Calculated properties

r2SCAN gives SrCaPd4Al2 [P21/m] (2 + 2 superlattice) a density of states within about 0.4 eV of the Fermi energy of 0.358 states/eV per atom.

r2SCAN gives the zinc–vacancy complex (Zn$_{\mathrm{In}}$–Vac$_{\mathrm{In}}$) in ZB InP (remark: Zn_In–v_In can rearrange into a lower defect) a metastable (−1/−2) level relative to the valence band maximum of 0.67 eV and a metastable (−2/−3) level relative to the valence band maximum of 0.69 eV.

r2SCAN+rVV10 gives PdCrTe$_4$ [P2/m, monoclinic] a V/N of 25.6 Å^3/atom.

r2SCAN with the coupling to phonons gives Mg3InB4 [P-6m2] (spin-orbit: if heavy) a Sommerfeld coefficient γ (r2SCAN, SOC-corrected where applicable) of 5.08 mJ/(mol K²).

r2SCAN+U predicts that CaNi2Fe(PO4)3 [Imma] has an oxygen 2p occupation number per atom of 5.1 and an occupied O 2p band centre relative to the VBM of -3.41 eV.

HSE06 gives C$_3$H$_8$N$_2$O$_6$Zn [P2$_1$2$_1$2$_1$, orthorhombic] a computed E$_g$ of 6.32 eV.

r2SCAN gives Au2Cu3 [R-3m] a V/N of 14.9 Å^3/atom.

r2SCAN+rVV10 with HSE06 band edges gives rhombohedral Sb$_2$Te$_2$Se(0001) covered by hexagonal BeO(11$\bar{2}$0) a valence band offset of BeO with respect to Sb$_2$Te$_2$Se of -3.96 eV and a conduction band offset of BeO with respect to Sb$_2$Te$_2$Se of 5.43 eV.

HSE06 gives Sr$_3$GeH$_2$ [Cmcm, orthorhombic] a computed E$_g$ (direct) of 0.773 eV.

r2SCAN gives YAg$_3$Zn$_8$ [P3m1, trigonal] an yttrium 4d occupation number per atom of 2.9, a mean energy of the filled yttrium 4d states measured from the Fermi level of -2.55 eV, a silver 4d occupation number per atom of 9.9, a mean energy of the filled silver 4d states measured from the Fermi level of -5.15 eV, a zinc 3d occupation number per atom of 10 and a mean energy of the filled zinc 3d states measured from the Fermi level of -7.96 eV.

r2SCAN with HSE06 band edges predicts that a strontium vacancy defect (Vac$_{\mathrm{Sr}}$) in Sr$_2$P$_6$O$_{17}$ [P2$_1$, monoclinic] (2a site at x = 0.19, y = 0, z = 0.38, growth conditions giving the lowest defect formation energy) has an energy of defect formation with the Fermi level at the gap centre of 0.15 eV.

r2SCAN+rVV10 predicts that C$_{12}$H$_{14}$Cl$_6$N$_2$Pu [P$\bar{1}$, triclinic] has a nitrogen 2p occupation number per atom of 3.4, an occupied N 2p band centre relative to the VBM of -6.99 eV, a hydrogen 1s occupation number per atom of 0.6, an occupied H 1s band centre relative to the VBM of -5.92 eV, a plutonium 6d occupation number per atom of 1.6 and an occupied Pu 6d band centre relative to the VBM of -2.33 eV.

r2SCAN predicts that Sc$_2$MnCuSi$_4$ [Amm2, orthorhombic] (-2.4% (001) biaxial strain) has a maximum distance from Si to its first-shell neighbors of 3.126 Å and a strain component in the direction normal to (001) of 1.606 %.

r2SCAN predicts that Ni5Sn [C2/m] has a rigidity modulus of 70.7 GPa, an elastic modulus of 188 GPa, a Poisson's ratio (μ) of 0.33, a density of 9.58 g/cc, a bulk modulus B of 188 GPa and a universal elastic anisotropy (A$_U$) of 1.1.

r2SCAN predicts that BaAgIn$_2$Ge [I4mm, tetragonal] has a CIELAB lightness L* of 82, an a* value of 1, a b* of 1 and a colour coordinate C* (CIELAB) of 2.

HSE06 predicts that spinel Sc$_2$MgSe$_4$ [Fd$\bar{3}$m, cubic] has a computed E$_g$ (direct) of 2.046 eV. As measured, it has a band gap of 2.3 eV (powder, optical absorption).

r2SCAN+rVV10 gives CaLa6Se8 [Fm-3m] a plasma energy of 3.79 eV, an rms band velocity at the Fermi level of 7.16 ×10⁵ m/s and a bulk resistivity × electron mean free path of 25.0 ×10⁻¹⁶ Ω m².

r2SCAN predicts that Co$_5$Al$_7$ [Amm2, orthorhombic] (under +3% shear between [100] and [010]) has a magnetic moment per atom of 0.25 μ_B/atom.

r2SCAN predicts that Ca2Ni3IrAs4 [P-4m2] has a bulk modulus B of 117 GPa.

r2SCAN+rVV10 gives AgBi$_2$SbTe$_4$ [P2/m, monoclinic] an absorption cross section per unit volume of a small sphere in water from 400 to 700 nm of 8.6 μm²/μm³ and an absorption cross section per unit volume of a small sphere in water from 700 to 1350 nm of 3.9 μm²/μm³.

r2SCAN predicts that MgAl$_2$GeO$_6$ [C2/c, monoclinic] has a magnitude of the Al quadrupole coupling constant of 6.60 MHz, a highest ν$_{NQR}$(Al) of 1.85 MHz, a V$_{zz}$ at the Ge nucleus of -8.12 ×10²¹ V/m², a Ge quadrupolar asymmetry parameter η$_Q$ of 0.06, a magnitude of the Ge quadrupole coupling constant of 38.5 MHz and a highest ν$_{NQR}$(Ge) of 6.41 MHz.

HSE06 gives AgNb$_2$F$_{12}$ [P$\bar{1}$, triclinic] a computed E$_g$ of 3.26 eV.

MACE-MPA-0 (machine-learned potential) gives AgMn$_2$GaTe$_4$ [I$\bar{4}$2m, tetragonal] (remark: not the ground state) a bulk modulus B of 38 GPa.

r2SCAN+U predicts that Ba$_3$NiIr$_2$O$_9$ [P6$_3$/mmc, hexagonal] has a Ni quadrupolar asymmetry parameter η$_Q$ of 0.00.

r2SCAN predicts that Al on Zr's site next to Ta on Zr's site in monoclinic ZrO2 [P21/c] has an E$_{bind}$ (positive means attraction) for Al$_{\mathrm{Zr}}$ (q = 0) + Ta$_{\mathrm{Zr}}$ (q = +1) -> (Al$_{\mathrm{Zr}}$–Ta$_{\mathrm{Zr}}$) (q = +1) of 0.18 eV, an E$_{bind}$ (positive means attraction) for Al$_{\mathrm{Zr}}$ (q = -1) + Ta$_{\mathrm{Zr}}$ (q = +1) -> (Al$_{\mathrm{Zr}}$–Ta$_{\mathrm{Zr}}$) (q = 0) of 0.37 eV and an E$_{bind}$ (positive means attraction) for Al$_{\mathrm{Zr}}$ (q = -1) + Ta$_{\mathrm{Zr}}$ (q = 0) -> (Al$_{\mathrm{Zr}}$–Ta$_{\mathrm{Zr}}$) (q = -1) of 0.17 eV.

r2SCAN+rVV10 predicts that BaCaSnSb$_2$ [Cmc2$_1$, orthorhombic] (remark: without LO-TO splitting) has a highest-frequency Γ mode without LO–TO splitting of 187 cm-1.

r2SCAN+rVV10 predicts that the (010) surface of ZnSnSbP [Cc] (ending in Zn over P) has a surface energy per unit area of 0.81 J/m2.

PBEsol predicts that NaCl-type NdSe has a resistivity of a square wire of width 8 nm at 300 K of 34.6 micro-ohm cm.

r2SCAN gives LaY2AlN [P4/mmm] an Im ε$_{inter}$ at ħω = 0.5 eV of 3.0, an Im ε$_{inter}$ at ħω = 0.75 eV of 4.8, an Im ε$_{inter}$ at ħω = 1 eV of 9.1, an Im ε$_{inter}$ at ħω = 1.25 eV of 22, an Im ε$_{inter}$ at ħω = 1.5 eV of 30 and an Im ε$_{inter}$ at ħω = 2 eV of 17.

r2SCAN+rVV10 with HSE06 band edges gives bromine substituting for selenium (Br$_{\mathrm{Se}}$) in antimonselite (Sb$_2$Se$_3$) (4c position, (x, y, z) = (0.24, 0.25, 0.23), growth chemical potentials minimizing the defect's E$_{form}$) (remark: The perfect crystal gains by a distortion that a defect or a carrier set off in another calculation, so it is probably unstable at 0 K, and these numbers are for the undistorted form) an energy of defect formation with the Fermi level at the gap centre of 0.71 eV.

r2SCAN predicts that MgPo(BO$_3$)$_2$ [R$\bar{3}$, rhombohedral] has a m$_n$* parallel to the (001) plane of 1.6 m_0 and a m$_e$* along c of 4.2 m_0.

r2SCAN gives Y$_2$PdPt [P4/mmm, tetragonal] a density of states at the Fermi energy including spin-orbit interaction of 0.54 per eV per atom.